## HfTaCAs (space group P-6m2)
r2SCAN results
remark: metallic, and in good metals electrons carry most of the heat
bulk over shear modulus: 1.50
longitudinal sound speed: 5.64 km/s
transverse sound speed: 3.35 km/s
mean sound speed: 3.71 km/s
Debye temperature: 450 K
minimum lattice thermal conductivity: 1.1 W/(m K)

## cesium hexachlorocerate(IV) (space group P-3m1), (0001) face, 6.0-Å-thick slab
PBEsol results
surface electron affinity: 5.12 eV

## Lu3 P6 Y1 Zr2 (space group Amm2), (010)-plane biaxial strain: -0.75%
r2SCAN results
longest distance from Lu to its first shell of neighbours: 2.749 Å
strain normal to the (010) plane: 0.177 %

## tetragonal lanthanum niobate, (001)-plane biaxial strain: +0.8%
r2SCAN results
volume: 14.3 Å³/atom
experiment: unstrained LaNbO4 (C2/c): volume = 13.95 Å³/atom (diffraction)

## Cd(NO3)2·4H2O (space group Fdd2)
r²SCAN+rVV10 results
gap slope with pressure: -3.3 meV/GPa
calculated gap slope with log volume: 0.09 eV
calculated least direct gap slope with log volume: -0.09 eV
hydrostatic bulk modulus: 26.7 GPa

## N2 Na1 Nb1 (space group P2_1/c)
r2SCAN results
density: 4.85 g/cm³
energy above competing phases: -150 meV/atom
cohesive energy: 5.27 eV/atom

## F2 N1 P1 (space group Cmc2_1), hole carriers
r²SCAN + spin-orbit coupling results
Seebeck coefficient at 600 K (doping 1e+18 per cm³): 853 μV/K
Seebeck coefficient at 600 K (doping 1e+19 per cm³): 654 μV/K
Seebeck coefficient at 600 K (doping 1e+20 per cm³): 456 μV/K
Seebeck coefficient at 600 K (doping 1e+21 per cm³): 258 μV/K

## I6 Mn1 Pt1 (space group P-31m)
r²SCAN+U+rVV10 results
energy above hull: 36 meV/atom
density: 5.77 g/cm³
formation energy with spin-orbit coupling: -0.369 eV/atom

## Ba2 Ca1 Sr1 Te4 (space group P2/m), hole carriers
HSE06 + spin-orbit coupling results
Seebeck coefficient at 600 K (doping 1e+18 per cm³): 554 μV/K
Seebeck coefficient at 600 K (doping 1e+19 per cm³): 358 μV/K
Seebeck coefficient at 600 K (doping 1e+20 per cm³): 175 μV/K
Seebeck coefficient at 600 K (doping 1e+21 per cm³): 56 μV/K

## Al1 Mg1 Nb1 Os1 (space group F-43m)
N12 results
remark: doubtful
hole mass (harmonic mean over directions): 0.515 m_e

## Ga2 Ni3 Sc1 (space group P6/mmm)
r2SCAN results
resistivity times mean free path along worst axis: 18.4 ×10⁻¹⁶ Ω m²

## Ag1 F6 Ir1 Zn1 (space group P-31c)
r2SCAN results
electron density of states mass: 0.53 m_e
effective density of conduction states at 300 K: 9.6e+18 per cm³
distance to the next conduction band: 0.91 eV
hole mass: 6.7 m_e
hole density of states mass: 10 m_e
effective density of valence states at 300 K: 8.1e+20 per cm³

## silicon disulfide (space group C222_1)
HSE06 results
electron effective mass: 0.84 m_e

## BaPtAs (space group P213), neutral Pt vacancy, Pt-rich
r²SCAN+rVV10 results
formation energy: 1.47 eV

## HZO (space group Pc), complex formed by hafnium-site tantalum and zirconium-site yttrium, alloy with ordered site occupancy
HSE06 results
remark: some electrons of Ta_Hf–Y_Zr(-3) may be the host's own
net spin moment (charge -3): 1 μB

## B2 Ca3 Ge1 Pd9 (space group P-3m1)
r2SCAN results
nearest neighbours (Pd–B): 2.06 Å
nearest neighbours (Pd–Ge): 2.51 Å
nearest neighbours (Ca–Pd): 2.90 Å